Computed values

tetragonal ZnRu2Sc3 (space group P4/mmm) was studied in HISS, where its theoretical band gap equals 0.0 eV. Within DFT (r2SCAN), cubic Sc4C3 (space group I-43d) (temp. 600 K) is found to have a median free path (heat carriers) of 8.5 nm, a median speed (heat carriers) of 3.7 km/s and a median lifetime (heat carriers) of 1.9 ps. Within DFT (PBEsol), PtZn7Ni (space group Fmm2) (on the lattice of PtZn7Ag) is found to have a density of states within about 0.2 eV of the Fermi level of 0.333 states/eV per atom, a shear modulus (Hill average) of 26.87 GPa, a Young's modulus (Hill average) of 73.16 GPa, a Poisson's ratio (Hill average) of 0.361, a longitudinal speed of sound in a polycrystal of 3.655 km/s and a transverse speed of sound in a polycrystal of 1.702 km/s. CO2 (space group P21/c) was studied in CHGNet 0.3.0+D3(BJ) (machine-learned potential), where its volume equals 9 Å³/atom. In the lab, CO2 (Pa-3) shows a volume of 14.82 Å³/atom (150 K, diffraction). Within DFT (r2SCAN), the (11-20) facet of rhombohedral La2SbSe (space group R-3m) (film thickness 8.9 Å) is found to have a work function of 3.0 eV. A (001) film of Hf2IrPd (about 9 Å thick (on the ordered crystal's own axes), with Rh for the outermost Ir) was studied in DFT (PBEsol), where its work function equals 4.1 eV. rhombohedral In2YCsBr6 (space group R3) was studied in r2SCAN+rVV10, where its electrons per atom (filled shells, Br 4p) equals 5.4 and its band centre from the valence band top (filled shells, Br 4p) equals -2.25 eV. Within DFT (r2SCAN), a neutral N vacancy in La2NTe (space group Cccm) (32-atom cell) is found to have a density of states within about 0.4 eV of the Fermi level of 0.588 states/eV per atom. Within hybrid DFT (HSE06), rhombohedral CrCoLa2O6 (space group R-3) is found to have a theoretical least direct gap of 3.01 eV. Within OFR2, tetragonal MoNb2 (space group I4/mmm) is found to have a theoretical band gap of 0.0 eV. Holes in trigonal MoSc2Ba3O9 (space group P-3m1) was studied in r2SCAN + spin-orbit coupling, where its Seebeck coefficient at 900 K (doping 1e+18 per cm³) equals 850 μV/K, its Seebeck coefficient at 900 K (doping 1e+19 per cm³) equals 652 μV/K, its Seebeck coefficient at 900 K (doping 1e+20 per cm³) equals 454 μV/K and its Seebeck coefficient at 900 K (doping 1e+21 per cm³) equals 257 μV/K. Holes in orthorhombic ordered InAs0.25P0.75 (space group Amm2) was studied in r2SCAN + spin-orbit coupling (remark: The undoped crystal's own electrons and holes change the coefficient by 10 μV/K or more up to 10¹⁸ per cm³ at 900 K, and the second set's often at heavier doping and lower temperature too. Those values hang on the gap, and on giving electrons and holes the same relaxation time. r2SCAN usually makes a gap too narrow. HSE06 gives these bands a gap of 1.06 eV), where its Seebeck coefficient at 600 K (doping 1e+18 per cm³) equals 594 μV/K, its Seebeck coefficient at 600 K (doping 1e+19 per cm³) equals 398 μV/K, its Seebeck coefficient at 600 K (doping 1e+20 per cm³) equals 219 μV/K and its Seebeck coefficient at 600 K (doping 1e+21 per cm³) equals 83 μV/K. Within DFT (r2SCAN), orthorhombic ordered RhSn0.5Si0.5 (space group Pmmn) is found to have a resistivity times mean free path along worst axis of 22.8 ×10⁻¹⁶ Ω m². monoclinic Rb2SeHI (space group P21/m) was studied in r2SCAN+rVV10, where its net magnetic moment equals 0.0 μB/atom. W3N (space group P6322) (at 6 GPa) was studied in PET-MAD-S 1.6 (machine-learned potential), where its volume equals 13 Å³/atom. Within r2SCAN+D3(BJ), the (100) facet of orthorhombic ordered Mg0.4Cd0.2Zn0.4Se (space group Imm2) (film thickness 8.2 Å) is found to have a surface electron affinity of 3.6 eV. monoclinic CaGeSe2 (space group P21/m) was studied in r2SCAN+rVV10 shifted to the HSE06 gap, where its refractive index at 589 nm (at 35° from c) equals 3.44, its refractive index at 589 nm (at 16° from a) equals 3.78 and its refractive index at 589 nm (along b) equals 4.85. Within r2SCAN+rVV10, K(O2)4 (space group P1) is found to have a theoretical band gap of 0.2 eV. Within HSEsol, perovskite BiSrO3 is found to have a theoretical least direct gap of 2.29 eV, a density of 7.64 g/cm³ and an energy above competing phases of 0 meV/atom. Within PET-MAD-S 1.6 (machine-learned potential), neutral B in an interstitial position (B_i) in tetragonal Ga2Ti6N (space group P4/mmm) (36-atom supercell, elemental reference states) (remark: doubtful: the cell's symmetry or starting geometry may have kept it from a lower structure) is found to have a formation energy of 0.7 eV. Within rVV10, monoclinic As2Se3 (space group P21/c) (-1% uniaxial strain along [001]) is found to have a lowest optical phonon at the zone centre (negative if imaginary) of 14.37 cm⁻¹. Within r2SCAN+U, ZnFe2F8 (space group P-4) is found to have a bulk modulus of 35 GPa. monoclinic C13H19NO2 (space group Cc) was studied in r2SCAN+rVV10, where its electron density of states mass equals 5.7 m_e, its effective density of conduction states at 300 K equals 3.4e+20 per cm³, its distance to the next conduction band equals 0.01 eV, its hole mass equals 30 m_e, its hole density of states mass equals 18 m_e and its effective density of valence states at 300 K equals 1.9e+21 per cm³. The (11-20) facet of hexagonal Al5Ca (space group P6/mmm) was studied in r2SCAN+rVV10, where its surface energy equals 1.1 J/m2.